Calculated properties

ThAsS (space group P4/nmm)
functional: r2SCAN+rVV10
V/N: 22 A^3/atom

LiI3 (space group R32)
functional: HSE06
theoretical minimum direct band gap: 1.80 eV

VLaO3 (space group Pnma)
functional: r2SCAN+U
density: 6.50 g/cm3
formation energy ΔE_cp relative to the most competing phases: -64 meV/atom

PdRh4Mg2B2As (space group P4/mbm)
functional: r2SCAN
theoretical E_gap: 0.0 eV

BAs (space group P3m1), two-dimensional structure, 3-layer
functional: rev-vdW-DF2
cleavage energy: 0.3 J/m²

LuSBr (space group Pmmn)
functional: HSE06
theoretical E_gap: 3.8 eV

Cr2Li3O5 (space group P1), metal: Li
functional: r2SCAN+U
cathodic limit vs. Li: 2.22 V
first-step Li uptake capacity: 131 mAh/g
V_ox vs. Li: 2.83 V
gravimetric capacity from lithium released in the initial oxidation step: 65 mAh/g

KAgO (space group I4/mmm)
functional: HSE06
ΔH_f: -0.8 eV per atom

TlTi3N (space group Pm-3m)
functional: r2SCAN
largest local moment: 0.48 μ_B
saturation magnetic polarisation J_s: 0.00 T
magnitude of the spin polarisation of the Fermi-level density of states: 0.0 %
ferromagnetic stabilization energy relative to the lowest competing magnetic order: -14 meV per magnetic atom

TiScH3 (space group P4/nmm)
functional: r2SCAN
density: 3.41 g/cm3
formation energy ΔE_cp relative to the most competing phases: 53 meV/atom
E_coh: 3.71 eV per atom
density of states at the Fermi level: 0.34 per eV per atom

Mo2Ta (space group I4/mmm)
functional: r2SCAN
net magnetization: 0.0 μ_B/atom

Ruddlesden–Popper Ti3La2K2O10
functional: PBE
net magnetization: 0.0 μ_B/atom

GeSb2S4 (space group R3m), lattice fixed to that of GeSb2Se4
functional: r2SCAN+rVV10
remark: doubtful
near-Fermi-level density of states (DOS, window half-width ≈ 0.2 eV): 0.075 states/eV per atom

RaAg3P2O8 (space group C2/m)
functional: r2SCAN
net magnetization: 0.0 μ_B/atom

Cd2AgLuTe4 (space group I-42m)
functional: r2SCAN+rVV10
ΔH_f: -0.6 eV per atom

Li3Lu2Te4 (space group R-3m)
functional: r2SCAN+rVV10
optical transmission window width above the lowest-energy plasmon: 0.00 eV
energy width of the hyperbolic regime: 0.48 eV
CIELAB chroma C*_ab: 15
lightness index L*: 51
red–green coordinate a*: 1
b* component in CIE L*a*b* color space: -14

Mg2Si (space group Fm-3m)
functional: PBE0
theoretical E_gap: 1.2 eV
measured: band gap 0.77 eV (cubic)

α-Ti (space group P63/mmc)
functional: PW91
V/N: 17 A^3/atom
measured: volume 17.66 Å³/atom (diffraction)

ZnLi2Ge (space group F-43m)
functional: r2SCAN
net magnetization: 0.0 μ_B/atom

CuEuTeF (space group P4/nmm)
functional: HSE06
theoretical E_gap: 2.2 eV

YNa5O4 (space group Immm)
functional: Boltzmann equation in r2SCAN
Wigner coherence term as a fraction of the total lattice thermal conductivity at 300 K (r2SCAN, Boltzmann transport): 9 %
BTE-calculated mean phonon thermal conductivity κ_ph at 300 K using the r²SCAN functional: 4.64 W/mK
highest-to-lowest directional ratio of lattice thermal conductivity κ_l at 300 K obtained by solving the BTE with r2SCAN force constants: 2.08
smallest eigenvalue of the κ_L tensor at 300 K (r2SCAN-BTE): 3.36 W/mK
average frequency-normalised phonon linewidth at 300 K (Boltzmann transport, r2SCAN): 3.4 %
κ_L (r2SCAN, T = 300 K, grain size 20 nm): 2.5 W/mK

B11 CuTi, at p = 4.5 GPa
functional: PBEsol
V/N: 13 A^3/atom
measured: CuTi (P4/nmm) at ambient pressure: volume 14.22 Å³/atom (diffraction)

ordered In0.5Ga0.5S (space group P6_3mc), two-dimensional structure, 4-layer
functional: r2SCAN+D3(BJ)
cleavage energy: 0.3 J/m²

SmBi2 (space group Cmcm)
functional: the free ion's multiplets
effective magnetic moment of the free f ion at 300 K: 1.6 μ_B